## CsCl (Fm-3m): Measured heat of the polymorphic transition of CsCl, absorbed on going from the CsCl-type to the rocksalt structure at the transition temperature (positive: rocksalt lies higher); uncertainty 28 cal/mol
Measured results
value: 690 cal/mol

## GaSb (F-43m): Regular-solution interaction parameter W of solid GaAsxSb1-x, with mixing enthalpy W x(1-x) per mole of formula units, a literature value derived from experimental phase-equilibrium data; positive means mixing costs energy
Measured results
value: 4000 cal/mol